First-principles data

formula  space group  functional  Eg^HSE06 [eV]  experiment
defect chalcopyrite HgIn2Se4  -  HSE  1.45  band gap = 1.58 eV (experimental column of Table 2)
CuWCl6  R3  HSE  1.01  -
TlAsTe2  R-3m  HSE  0.43  TlAsTe2 (amorphous): optical gap = 0.62 eV (300 K)
Zr2TiI6  P-3m1  HSE  0.56  -